Crystal, Symmetry, Theory, Result, experiment
spinel Co2GeO4, -, HSE, largest magnitude of the magnetisation integrated over one Co-centred atomic sphere 2.63 μB; largest magnitude of the magnetisation integrated over one O-centred atomic sphere 0.10 μB, "ordered moment = 3 μB (spinel, slightly tetragonal below the Neel temperature, for Co)"
tetragonal PaMn2BiO8, "I-4m2, tetragonal", HSE, largest magnitude of the magnetisation integrated over one Mn-centred atomic sphere 2.46 μB, -